Computed values

BiCa2 (I4/mmm, tetragonal); r²SCAN+rVV10; elastic shear modulus 28 GPa; elastic modulus (E) 66 GPa
Zn5Rh6Hf (Cmmm, orthorhombic); r2SCAN meta-GGA; elastic shear modulus 81.6 GPa; elastic modulus (E) 215 GPa; Poisson's ratio 0.32; mass per unit volume 11.2 g cm⁻³; B 196 GPa; universal elastic anisotropy (AU) 0.42
InY3O (I4/mmm, tetragonal); r2SCAN meta-GGA; elastic shear modulus 32.5 GPa; elastic modulus (E) 84.8 GPa; Poisson's ratio 0.31; mass per unit volume 5.65 g cm⁻³; B 72.5 GPa; universal elastic anisotropy (AU) 2.6
IrRhZr2As2 (Pm, monoclinic); r2SCAN meta-GGA; elastic shear modulus 65.7 GPa; elastic modulus (E) 174 GPa; Poisson's ratio 0.32; mass per unit volume 9.19 g cm⁻³; B 164 GPa; universal elastic anisotropy (AU) 0.14
2H-FeAgO2 (P63/mmc, hexagonal); r²SCAN+U; elastic shear modulus 40.8 GPa; elastic modulus (E) 112 GPa; Poisson's ratio 0.37; mass per unit volume 6.51 g cm⁻³; B 143 GPa; universal elastic anisotropy (AU) 7.2; vs measured: FeAgO2 (delafossite, R-3m): density 6.39 g/cm³ (single crystal, Berman balance in toluene)
Cu9PtPd2 (P4/mmm, tetragonal); r2SCAN meta-GGA; elastic shear modulus 55.4 GPa; elastic modulus (E) 150 GPa; Poisson's ratio 0.36; mass per unit volume 10.9 g cm⁻³; B 175 GPa; universal elastic anisotropy (AU) 1.3
ordered Mg0.8Hg0.2S (I4/m, tetragonal); r²SCAN+rVV10; elastic shear modulus 48 GPa; elastic modulus (E) 119 GPa
PdRh2Ba6 (P-31m, trigonal); r2SCAN meta-GGA; elastic shear modulus 8.6 GPa; elastic modulus (E) 22.8 GPa; Poisson's ratio 0.32; mass per unit volume 5.01 g cm⁻³; B 21.1 GPa; universal elastic anisotropy (AU) 0.06
ZnSr2Ge2O7 (P-421m, tetragonal); r2SCAN meta-GGA; elastic shear modulus 38.4 GPa; elastic modulus (E) 100 GPa
WVAgO6 (P-31c, trigonal); r2SCAN meta-GGA; elastic shear modulus 31.4 GPa; elastic modulus (E) 84.6 GPa; Poisson's ratio 0.35; mass per unit volume 6.68 g cm⁻³; B 71.1 GPa; universal elastic anisotropy (AU) 2.4
In2S3 (Fddd); r2SCAN meta-GGA; elastic shear modulus 30.6 GPa; elastic modulus (E) 76.6 GPa; Poisson's ratio 0.25; mass per unit volume 4.69 g cm⁻³; B 51.4 GPa; universal elastic anisotropy (AU) 0.14; vs measured: In2S3 (I41/amd): bulk modulus 57 GPa (powder, 300 K, synchrotron X-ray diffraction in a diamond anvil cell); In2S3 (β, I41/amd): density 4.613 g/cm³ (single crystal)
Al5IrHf (P4/mmm, tetragonal); r2SCAN meta-GGA; elastic shear modulus 76.5 GPa; elastic modulus (E) 192 GPa; Poisson's ratio 0.25; mass per unit volume 7.14 g cm⁻³; B 130 GPa; universal elastic anisotropy (AU) 0.16
Cu6GdO8Cl (Fm-3m, cubic); r²SCAN+U; elastic shear modulus 53 GPa; elastic modulus (E) 143 GPa
Sc4BiS2 (Cmcm); r2SCAN meta-GGA; elastic shear modulus 45 GPa; elastic modulus (E) 115 GPa
Mo6SrTe6 (P-6, hexagonal); r²SCAN+rVV10; elastic shear modulus 27 GPa; elastic modulus (E) 68 GPa
Sn4Ni (P4/mmm, tetragonal); r2SCAN meta-GGA; elastic shear modulus 29.4 GPa; elastic modulus (E) 77.2 GPa; Poisson's ratio 0.31; mass per unit volume 7.49 g cm⁻³; B 68.8 GPa; universal elastic anisotropy (AU) 0.86